First-principles data

compound  symmetry  system  method  remark  result  experiment
MnCr6Al6  Immm  on the lattice of MnCr6Ga6  DFT (r2SCAN)  -  density of states within about 0.4 eV of the Fermi level 0.638 states/eV per atom; largest spin moment on one atom 3.844 μB  -
Ta2Mn  I4/mmm, tetragonal  -  hybrid DFT (HSE06)  -  calculated band gap 0.00 eV  -
Na2CoSnO4  P2/m, monoclinic  -  hybrid DFT (HSE06)  -  volume 11.4 Å³/atom  -
CaCu4ZnGa2  R-3m, rhombohedral  -  DFT (r2SCAN)  -  field gradient Vzz (Ca) -0.62 ×10²¹ V/m²; field gradient's asymmetry (Ca) 0.00; quadrupole coupling size (Ca) 0.610 MHz; highest NQR line (Ca) 0.131 MHz; field gradient Vzz (Zn) -0.10 ×10²¹ V/m²; field gradient's asymmetry (Zn) 0.00  -
CsMnP  P4/nmm, tetragonal  -  r²SCAN+rVV10  -  energy above hull 0.0 meV/atom; cohesive energy 3.28 eV/atom; density 4.60 g/cm³  -
YAuS2  R-3m, rhombohedral  point defect Cr_{Y}  r²SCAN+rVV10 with HSE06 band edges  -  transition level above valence band (0/-1) 2.28 eV; transition level below conduction band (0/-1) 0.48 eV  -
CaMgGe  Pnma, orthorhombic  temp. 600 K  DFT (r2SCAN)  -  frequency below which heat is carried in 100 nm grains (50%) 77 cm-1; frequency below which heat is carried in 100 nm grains (90%) 140 cm-1  -
ZrOS  P213  Er on Zr's site  r²SCAN with HSE06 band edges  further charges may be stable; 4f levels left out  transition level above valence band (0/-1) 0.23 eV; transition level below conduction band (0/-1) 3.31 eV  -
CaYMgZn  P4mm, tetragonal  -  DFT (r2SCAN)  -  absorption of a small sphere in water (400 to 700 nm) 24 μm²/μm³; absorption of a small sphere in water (700 to 1350 nm) 7.3 μm²/μm³  -
ZnMoN2  P63mc, hexagonal  -  r²SCAN + SOC  The undoped crystal's own electrons and holes change the coefficient by 10 μV/K or more up to 10¹⁹ per cm³ at 300 K, up to 10²⁰ at 600 K and up to 10²⁰ at 900 K, and the second set's often at heavier doping and lower temperature too. Those values, of which some even have their sign reversed, hang on the gap, and on giving electrons and holes the same relaxation time. r2SCAN usually makes a gap too narrow. HSE06 gives these bands a gap of 0.53 eV  undoped carriers of each sign (300 K) 5.5e+18 per cm³; undoped carriers of each sign (600 K) 2.8e+19 per cm³; undoped carriers of each sign (900 K) 6.6e+19 per cm³  -
K2AgAs  Cmcm  electrons  r²SCAN + SOC  -  highest power factor over relaxation time (with a coefficient of at least 100 microvolt per K, 300 K) 4.0 ×10¹⁰ W/(m K² s); highest power factor over relaxation time (with a coefficient of at least 100 microvolt per K, 600 K) 14 ×10¹⁰ W/(m K² s); highest power factor over relaxation time (with a coefficient of at least 100 microvolt per K, 900 K) 37 ×10¹⁰ W/(m K² s)  -
AuBiSb  C2  -  r²SCAN+rVV10  -  reflectance (450 nm) 60 %; reflectance (550 nm) 64 %; reflectance (633 nm) 64 %; reflectance (650 nm) 65 %  -
Tl2Cu2SnS4  Fmm2, orthorhombic  -  hybrid DFT (HSE06)  -  calculated least direct gap 1.11 eV; calculated band gap with spin-orbit coupling 0.85 eV  Tl2Cu2SnS4 (Ibam): band gap 1.4 eV (powder)
Pd4Zn5Al  C2/m, monoclinic  -  DFT (r2SCAN)  -  colour CIELAB (L*) 85; colour CIELAB (a*) 7; colour CIELAB (b*) 27; colour CIELAB (C*) 28  -
MoP2  Fd-3m, cubic  -  BLYP  -  energy of formation 0.15 eV/atom  -
ZrN(100)/HfSiO4(110) interface  -  -  r²SCAN+rVV10 with HSE06 band edges  this method failed a lab check: a barrier's change between two metals on one substrate  electron barrier 1.86 eV; hole barrier 5.43 eV  -
Na3GaF6  P21/c, monoclinic  hole carriers  HSE06 + SOC  The holes are so heavy that they may hop rather than move in bands, which the calculation assumes  highest power factor over relaxation time (300 K) 4.2 ×10¹⁰ W/(m K² s); highest power factor over relaxation time (600 K) 4.0 ×10¹⁰ W/(m K² s); highest power factor over relaxation time (900 K) 4.3 ×10¹⁰ W/(m K² s)  -
CdTe  -  Cl_{Te}–In_{Cd} complex  hybrid DFT (HSE06)  -  binding energy (positive if they attract) (Cl_Te(+1) + In_Cd(+1) → Cl_Te–In_Cd(+2)) -0.43 eV; binding energy (positive if they attract) (Cl_Te(+1) + In_Cd(+1) + 2 e⁻ → Cl_Te–In_Cd(0)) 0.63 eV  -
BaPbO3(100) on a BaF2(110) substrate, fit 2  -  -  r²SCAN+rVV10  -  work of separation 0.599 J/m²; shortest distance across 2.58 Å; interface dipole 1.97 eV  -
SrHfWO6  P-31c, trigonal  -  r²SCAN + SOC  -  r2SCAN gap with the coupling 3.84 eV  -
LaHfCu2  P4/mmm  -  DFT (PBEsol)  -  lowest optical phonon at the zone centre (negative if imaginary) 64.58 cm⁻¹  -
Ca3Ga2N4  C2/c, monoclinic  temp. 600 K  DFT (r2SCAN)  -  lattice thermal conductivity 2.5 W/(m K); isotopically pure lattice thermal conductivity 2.5 W/(m K); lattice thermal conductivity in 100 nm grains 2.2 W/(m K); lattice thermal diffusivity 0.89 mm²/s; isochoric heat capacity 2.86 MJ/(m³ K); heat capacity weighted anharmonic linewidth percent of frequency 5.3  -
TaNbCr4C4N2  Imm2, orthorhombic  -  RPA@r²SCAN  -  energy of mixing from NbCr2C2N and TaCr2C2N in the Amm2 structure -1.506 meV/atom  -
PdCo8  I4/mmm  +3% biaxial strain in the (001) plane  MEAM (force field)  -  energy relative to the unstrained cell 21.37 meV/atom; mean in-plane stress, positive in tension 9.011 GPa  -
AgCu2SbO4  I-42m, tetragonal  -  DFT (PBEsol)  -  volume 13.5 Å³/atom  -
Y3Ir2Si2  Cmcm  -  DFT (r2SCAN)  -  resistivity times mean free path along worst axis 60.7 ×10⁻¹⁶ Ω m²  -
PbTe2  Pa-3  electrons  r²SCAN + SOC  The undoped crystal's own electrons and holes change the coefficient by 10 μV/K or more up to 10¹⁹ per cm³ at 300 K, up to 10²⁰ at 600 K and up to 10²¹ at 900 K, and the second set's often at heavier doping and lower temperature too. Those values, of which some even have their sign reversed, hang on the gap, and on giving electrons and holes the same relaxation time. r2SCAN can close a real gap. HSE06 gives these bands no gap  highest power factor over relaxation time (300 K) 20 ×10¹⁰ W/(m K² s); highest power factor over relaxation time (600 K) 33 ×10¹⁰ W/(m K² s); highest power factor over relaxation time (900 K) 34 ×10¹⁰ W/(m K² s)  -
Fe13Co2  C2/m, monoclinic  -  DFT (r2SCAN)  -  density 8.10 g/cm³; energy above competing phases 7 meV/atom; cohesive energy 4.73 eV/atom; states at Fermi level 0.67 per eV per atom  -
CuInW2O8  C2/c, monoclinic  point defect V_{Cu}  hybrid DFT (HSE06)  -  transition level above valence band (0/-1) 0.09 eV; transition level below conduction band (0/-1) 1.59 eV  -
KSmP4O12  C2/c, monoclinic  temp. 300 K  DFT (r2SCAN)  -  cubic forces at classical thermal displacements percent of harmonic 13; four phonon percent of heat carrying phonons scattering 18; tunnelling percent of conductivity 34  -
Ni2AuGa  -  (100) slab, ≈9-Å-thick layer with the outermost Ni substituted by Co, indices in the ordered crystal's lattice basis  optB88-vdW  -  density of states within about 0.2 eV of the Fermi level 0.985 states/eV per atom; spin polarisation near the Fermi level -50.87 %; largest spin moment on one atom 1.380 μB  -
LiEu3(SO4)4  Pm, monoclinic  -  DFT (r2SCAN)  -  magnetisation 0.26 T; spin polarisation at Fermi level 32 %  -